V<sub>5</sub>Fe in #65 by PBEsol -> cell volume per atom 12.3 Å³/atom
CsRbAuH<sub>3</sub> in #194 by r2SCAN -> cell volume per atom 24.1 Å³/atom
Cu3Te4 in C2/m by r2SCAN -> cell volume per atom 22.1 Å³/atom
LiSO3F in C2/m, +1.5% biaxial strain in the (001) plane by rVV10 -> cell volume per atom 12.9 Å³/atom [measured: unstrained LiSO3F (C2/m): volume = 13.50 Å³/atom (diffraction)]
ZrPdSn in F-43m, -1% biaxial strain in the (111) plane by SCAN0 -> cell volume per atom 20.7 Å³/atom [measured: unstrained ZrPdSn (F-43m): volume = 21.05 Å³/atom (diffraction)]
MnZn3N in P4/mmm by r2SCAN -> cell volume per atom 13.3 Å³/atom
Li2ThN2 in P-3m1 by r2SCAN -> cell volume per atom 13.0 Å³/atom [measured: Li2ThN2 (P-3): volume = 13.11 Å³/atom (diffraction)]
SnGe<sub>3</sub>O<sub>8</sub> in #12, uniaxial strain ε = +1% along [100] by PET-OMAD-S+D3(BJ) (machine-learned potential) -> cell volume per atom 10.0 Å³/atom
Sr<sub>4</sub>Pd<sub>4</sub>Si<sub>3</sub> in #15 by r2SCAN -> cell volume per atom 22.5 Å³/atom
PbSnTe<sub>2</sub> in #123 by HSE06 -> cell volume per atom 33.4 Å³/atom
BiVO<sub>4</sub> in #15 by r2SCAN -> cell volume per atom 15.2 Å³/atom [measured: volume = 12.88 Å³/atom (295 K, diffraction)]
HfZr2NbZn8 in R3m by r2SCAN -> cell volume per atom 16.0 Å³/atom
LaOs<sub>2</sub>B<sub>2</sub> in #70 by r2SCAN -> cell volume per atom 15.4 Å³/atom
CsSmGeSe<sub>4</sub> in #19 by r²SCAN-L -> cell volume per atom 32.0 Å³/atom [measured: volume = 31.04 Å³/atom (298 K, diffraction)]
Co<sub>6</sub>CuAg in #25, under 10 GPa by r2SCAN -> cell volume per atom 11.2 Å³/atom
Bi<sub>2</sub>W<sub>3</sub>O<sub>10</sub>(TeO<sub>3</sub>)<sub>2</sub> in #15 by r2SCAN -> cell volume per atom 13.9 Å³/atom
Ag<sub>2</sub>S<sub>3</sub> in #43 by LDA (remark: doubtful: it relaxed to a cell whose proportions differ from the given one's by over 8%) -> cell volume per atom 20.1 Å³/atom
Mg2SnF6 in P-31m by r²SCAN+rVV10 -> cell volume per atom 13.3 Å³/atom
SrIr<sub>2</sub>Ga<sub>2</sub>B in #123 by r2SCAN -> cell volume per atom 16.9 Å³/atom
VCoRu<sub>2</sub> in #123 by r2SCAN -> cell volume per atom 12.6 Å³/atom
HfTi<sub>4</sub>S<sub>4</sub>Se<sub>6</sub> in #156, uniaxial strain ε = -3.6% along [1-100] by HSE06+D3(BJ) -> cell volume per atom 19.5 Å³/atom
NaAu<sub>2</sub>Ga in #62 by r2SCAN -> cell volume per atom 19.5 Å³/atom
La2AuSi in Pmmm by r²SCAN+SOC -> cell volume per atom 26.0 Å³/atom
HfNb<sub>5</sub>Pd<sub>2</sub> in #71, -2% isotropic strain within the (100) plane by PBEsol -> cell volume per atom 16.9 Å³/atom